compound & symmetry & system & method & volume [Å^3/atom] & measured \\
\hline
tetragonal BaMn2P2 & I4/mmm & - & r2SCAN+rVV10 & 20.9 & volume 21.29 Å³/atom (diffraction) \\
trigonal Li2Pt & P-3m1 & - & r2SCAN meta-GGA & 13.3 & Li2Pt (P6/mmm): volume 13.46 Å³/atom (diffraction) \\
orthorhombic InI & Cmcm & - & PET-OMAD-S (machine-learned potential) & 34.5 & volume 37.35 Å³/atom (diffraction) \\
tetragonal TiCd & P4/nmm & (001) biaxial strain, ε = +2% & vdW-DF-C09 & 18.5 & unstrained TiCd (P4/nmm): volume 18.88 Å³/atom (diffraction) \\
Mg4Ag3Au & Im-3m & - & EAM (force field) & 19.5 & - \\
trigonal InAl2P2As & P3m1 & - & DFT (PBEsol) & 22.8 & - \\
tetragonal Tl2BaF4 & I4/mmm & - & r2SCAN meta-GGA & 21.7 & - \\
monoclinic LiAuI4 & P2_1/c & - & PET-OMAD-S+D3(BJ) (machine-learned potential) & 29.2 & volume 33.09 Å³/atom (diffraction) \\
LiSrPo3 & Cmcm & - & DFT (PBEsol) & 31.8 & - \\
tetragonal Be3Te2IBr & I-42d & - & r2SCAN meta-GGA & 25.2 & - \\
trigonal Pb2SnS3 & P-3m1 & - & PET-OMAD-S (machine-learned potential) & 25.0 & - \\
hexagonal CuAl & P-6m2 & - & DFT (PBEsol) & 13.3 & CuAl (C2/m): volume 14.03 Å³/atom (diffraction) \\